Simulation summary

(100) orthorhombic PdSi2Ti surface (Pmn21, #31), 5.9 Å thick film by DFT (PBEsol) → mean distance to the nearest neighbour 2.487 Å, distance between the film's outermost nuclei 4.143 Å, shortest distance between two atoms 2.434 Å
monoclinic Cs2CuF4 (P21/c, #14) by r2SCAN+rVV10 → net moment 0.00 μB per atom
CuIn2Si2As5 (P1) by hybrid DFT (HSE06) → energy of formation -0.19 eV per atom
AlB2-type yttrium diboride by DFT (PBEsol) → resistivity times mean free path, ρλ (in the basal plane) 10.07 10⁻¹⁶ Ω m², resistivity times mean free path, ρλ (along c) 14.27 10⁻¹⁶ Ω m²
rhombohedral CNNaO (R3m, #160) by MACE-MPA-0 (machine-learned potential) → volume 15.0 Å³ per atom [experiment: volume 13.93 Å³/atom (diffraction)]
Cs2AgGaF6 (R-3m) by hybrid DFT (HSE06) → calculated band gap 4.96 eV
MnP-type NiSi (Pnma) by WC → calculated band gap 0.00 eV [experiment: band gap 0 eV (metallic, no gap)]
wurtzite AlN (P63mc), -1% biaxial strain in the (0001) plane by GW (G₀W₀@PBE) → calculated band gap 5.93 eV [experiment: unstrained AlN (wurtzite, P63mc): band gap 6.02 eV (298 K)]
NbVP (Pnma) by DFT (PBE) → net moment 0.00 μB per atom
Na2PtIn (F-43m), wavelength: 633, thickness: 10 by PBE, for the best-conducting or the mean polarisation → energy of the lowest plasmon for the best-conducting or the mean polarisation 9.01 eV
trigonal Ga2Ge2Na (P-3m1, #164) by DFT (PBE) → net moment 0.00 μB per atom
orthorhombic Ca2LiZn (Pmma, #51) by DFT (r2SCAN) → net moment 0.00 μB per atom
Na2PbTiO4 (Pc), no spin by DFT (r2SCAN) → energy of formation -2.23 eV per atom
Fe2SiO4F (C2/c) by r2SCAN+U → density 3.92 g/cm³, energy above competing phases 56 meV/atom
orthorhombic aluminum oxide bromide (AlOBr) (Pca21, #29) by hybrid DFT (HSE06) → calculated least direct gap 4.26 eV
tetragonal FeLiS2 (I-42d, #122) by DFT (r2SCAN) → largest atomic moment 3.44 μB, magnetisation 0.00 T, lead of parallel spins over the best other order -490 meV per magnetic atom